1. Mn2PS6 (space group P-31m), for T = 600 K: r2SCAN+rVV10 κ_L 15 W/mK, isotopically pure lattice thermal conductivity 15 W/mK, phonon thermal conductivity for a grain size of 100 nm 11 W/mK, thermal diffusivity due to phonons 6.9 mm²/s, heat capacity at constant volume (C_v) 2.22 MJ/(m³ K), heat-capacity-weighted anharmonic linewidth (% of frequency) 1.0
2. BaIr2Ga2 (space group I4/mmm): r2SCAN shortest Ir–Ga distance 2.48 angstrom, shortest Ba–Ir distance 3.45 angstrom
3. Ba2Ag2Te3 (space group C2/m), temperature: 300: HSE06 component of the lattice thermal conductivity tensor along c at 300 K (DFT-HSE06, BTE) 0.47 W/mK
4. C9H14N4O (space group P-1): r2SCAN+rVV10 formation energy relative to the convex hull 208 meV atom⁻¹, atomization energy per atom 4.55 eV per atom, D_calc 1.45 g cm⁻³
5. ScMg2Au3 (space group P4/mmm): r2SCAN ħω_p (intraband, unscreened) 6.49 eV, lowest of the three principal unscreened plasma energies 6.04 eV, lowest plasmon excitation energy 10.49 eV, plasmonic figure of merit −ε′/ε″ at 633 nm 0.88, solar energy absorption of an opaque layer 25 %, visible light transmission (VLT) through a 10 nm film 35 %
6. ZrTi2O6 (space group Cm), electrons in the conduction band: r2SCAN with spin–orbit coupling thermopower S with 1e+18 carriers/cm³ at 600 K -728 μV K⁻¹, thermopower S with 1e+19 carriers/cm³ at 600 K -530 μV K⁻¹, thermopower S with 1e+20 carriers/cm³ at 600 K -333 μV K⁻¹, thermopower S with 1e+21 carriers/cm³ at 600 K -144 μV K⁻¹
7. HfTeS (space group P3m1): r2SCAN+rVV10 formation energy -1.37 eV per atom
8. monoclinic Ga2O3 (100)/AlInP2 (100) [zincblende (110)] junction: r2SCAN+rVV10 interfacial work of separation 0.76 J m⁻², shortest interfacial contact distance 1.84 angstrom, interfacial dipole energy -0.61 eV
9. LiCl·H2O (space group Cmcm), holes: r2SCAN with spin–orbit coupling thermopower S with 1e+18 carriers/cm³ at 600 K 834 μV K⁻¹, thermopower S with 1e+19 carriers/cm³ at 600 K 635 μV K⁻¹, thermopower S with 1e+20 carriers/cm³ at 600 K 438 μV K⁻¹, thermopower S with 1e+21 carriers/cm³ at 600 K 245 μV K⁻¹
10. Mg2Ge2PSbAs2 (space group C2): PET-OMat-S (machine-learned potential) cell volume per atom 26.3 Å³ per atom
11. Ba8PtAg2Au (space group P2/m): r2SCAN mean Bader effective charge Q_B of Ba 0.90 e, mean Bader effective charge Q_B of Pt -2.05 e, mean Bader effective charge Q_B of Ag -1.66 e, mean Bader effective charge Q_B of Au -1.83 e
12. B1 cesium chloride: r2SCAN and r2SCAN+rVV10 static ε_r 5.0; vs measured: CsCl (Pm-3m): static permittivity 7.2
13. ErCoGa5 (space group P4/mmm), (101) surface, ending in Er over Ga: r2SCAN electron work function 3.00 eV
14. Au6ZnGa2 (space group C2/m): r2SCAN Fermi-level DOS projected onto Au 5d orbitals (per eV per Au atom) 0.070, Fermi-level DOS projected onto Zn 3d orbitals (per eV per Zn atom) 0.005, Fermi-level DOS projected onto Ga 4s orbitals (per eV per Ga atom) 0.12, Fermi-level DOS projected onto Ga 4p orbitals (per eV per Ga atom) 0.36
15. MnSn (space group P6/mmm): PBEsol plasma frequency per spin channel 1.7 eV, DOS at E_F per spin channel 0.47 per eV per atom, electron–phonon coupling constant λ for each spin channel 0.50, spin-resolved λ_tr (either spin channel) 0.45
16. Ag2ZnIn2S5 (space group Cm): HSE06 with spin–orbit coupling S (undoped, τ ∝ 1/DOS, 900 K) -691 μV K⁻¹
17. Zr8C3O2 (space group C2/m): r2SCAN Zr 4d orbital occupancy per atom 2.9, centre of gravity of the occupied Zr 4d states with respect to the Fermi energy -2.35 eV, C 2p orbital occupancy per atom 3.2, centre of gravity of the occupied C 2p states with respect to the Fermi energy -3.29 eV, O 2p orbital occupancy per atom 4.9, centre of gravity of the occupied O 2p states with respect to the Fermi energy -6.63 eV
18. TiPd3(100) surface (space group I4/mmm), d_slab = 5.8 Å: HSEsol theoretical bandgap energy 0.00 eV
19. SrCu4Ag8 (space group I4/mmm): r2SCAN formation energy -0.03 eV per atom
20. LaFe2SiN (space group Cmcm): r2SCAN La-site V_zz 5.20 ×10²¹ V/m², EFG asymmetry (La) 0.96, magnitude of the La quadrupole coupling constant 25.9 MHz, highest La NQR frequency 5.00 MHz, Fe-site V_zz -2.03 ×10²¹ V/m²
21. Ba2InGa4Ge3 (space group P-4m2): r2SCAN Ba-site V_zz 1.06 ×10²¹ V/m², EFG asymmetry (Ba) 0.34, magnitude of the Ba quadrupole coupling constant 6.02 MHz, highest Ba NQR frequency 3.07 MHz, In-site V_zz -9.53 ×10²¹ V/m², EFG asymmetry (In) 0.00
22. zinc-blende GeSi (space group F-43m), P in an interstitial position, growth conditions giving the lowest defect formation energy: r2SCAN with HSE06 band edges formation energy for E_F in the middle of the band gap 3.91 eV
23. Hg2Cd2S3Te (space group P4mm): PBEsol formation energy -0.25 eV per atom
24. YbBi2O4 (space group P2_1/m): r2SCAN+rVV10 shortest Bi–O distance 2.12 angstrom, shortest Yb–O distance 2.29 angstrom